orthorhombic MgLi$_2$ (Cmcm, No. 63) by HSE06 (remark: without LO-TO splitting) → highest zone-center phonon 325 cm⁻¹
orthorhombic NbTaHfC$_2$ (Imm2, No. 44), under biaxial strain of -2% in the (001) plane by r2SCAN (remark: without LO-TO splitting) → highest zone-center phonon 678 cm⁻¹
tetragonal Ni$_3$Mn$_2$ (I4/mmm, No. 139) by MACE-MPA-0 (machine-learned potential) (remark: not the ground state; doubtful: it relaxed to a cell whose proportions differ from the given one's by over 8%; without LO-TO splitting) → highest zone-center phonon 236 cm⁻¹
tetragonal PtIrSr$_2$Si$_2$ (P-4m2, No. 115) by PET-OMat-S (machine-learned potential) (remark: without LO-TO splitting) → highest zone-center phonon 360 cm⁻¹
L12 Pd$_3$Fe, under biaxial strain of +4.5% in the (110) plane by HSE06 (remark: without LO-TO splitting) → highest zone-center phonon 235 cm⁻¹
rhombohedral TiIn$_3$Sc$_3$Se$_8$ (R-3m, No. 166) by MACE-MPA-0 (machine-learned potential) (remark: without LO-TO splitting) → highest zone-center phonon 263 cm⁻¹
cubic In$_2$Pd (Fm-3m, No. 225) by LDA (remark: without LO-TO splitting) → highest zone-center phonon 163 cm⁻¹
LiY2O3H (Immm) by r2SCAN (remark: without LO-TO splitting) → highest zone-center phonon 1643 cm⁻¹
orthorhombic ordered Cd$_{0.5}$Hg$_{0.25}$Zn$_{0.25}$S$_{0.25}$Te$_{0.75}$ (Amm2, No. 38) by PBEsol (remark: without LO-TO splitting) → highest zone-center phonon 240 cm⁻¹
hexagonal CuS (P6$_3$mc, No. 186), under biaxial strain of +1.2% in the (0001) plane by PBEsol (remark: without LO-TO splitting) → highest zone-center phonon 330 cm⁻¹; vs experiment: CuS (P63/mmc): highest zone-centre phonon = 475 cm⁻¹ (film, Raman spectroscopy)
Fe5Pt (Cmmm) by PET-OMat-S (machine-learned potential) (remark: without LO-TO splitting) → highest zone-center phonon 278 cm⁻¹
cubic CaSiO3 perovskite (Pm-3m), -1% uniaxial strain along [001] by PBEsol (remark: without LO-TO splitting) → highest zone-center phonon 775 cm⁻¹
RbNaMgO2 (C2/c), +1.5% biaxial strain in the (001) plane by PBEsol (remark: without LO-TO splitting) → highest zone-center phonon 540 cm⁻¹
YRh2GeAs (I4mm) by HSE06 (remark: without LO-TO splitting) → highest zone-center phonon 296 cm⁻¹
tetragonal Mn$_9$Zn$_3$O$_{16}$ (P-4m2, No. 115) by r2SCAN+U (remark: without LO-TO splitting) → highest zone-center phonon 665 cm⁻¹
La2Rh3Hg (R-3m) by HSE06 (remark: without LO-TO splitting) → highest zone-center phonon 239 cm⁻¹
CaMnF6 (R-3m) by HSE06 (remark: without LO-TO splitting) → highest zone-center phonon 650 cm⁻¹
monoclinic ordered SnCdS$_{0.5}$TeSe$_{0.5}$ (Pm, No. 6) by r2SCAN+rVV10 (remark: without LO-TO splitting) → highest zone-center phonon 177 cm⁻¹
tetragonal Ga$_2$Re$_2$YC (P4/mmm, No. 123) by r2SCAN (remark: without LO-TO splitting) → highest zone-center phonon 570 cm⁻¹
zinc-blende CdS (F-43m), +3% biaxial strain in the (111) plane by r2SCAN (remark: without LO-TO splitting) → highest zone-center phonon 218 cm⁻¹; vs experiment: CdS (F-43m): highest zone-centre phonon = 246 cm⁻¹ (film, 4.1 nm, 100 K, in situ resonant Raman)
HfMnO4 (P2/c) by CHGNet 0.3.0 (machine-learned potential) (remark: not the ground state; without LO-TO splitting) → highest zone-center phonon 654 cm⁻¹
CdHgZn2S4 (I-42m) by MACE-MPA-0 (machine-learned potential) (remark: without LO-TO splitting) → highest zone-center phonon 285 cm⁻¹
KTaO3 (Pm-3m), -1% uniaxial strain along [111] by PET-OMAD-S (machine-learned potential) (remark: without LO-TO splitting) → highest zone-center phonon 535 cm⁻¹; vs experiment: unstrained KTaO3 (Pm-3m): highest zone-centre phonon = 546 cm⁻¹ (single crystal, 300 K, hyper-Raman scattering)
trigonal MnLiK$_2$H$_6$ (P-3m1, No. 164) by LDA (remark: without LO-TO splitting) → highest zone-center phonon 1636 cm⁻¹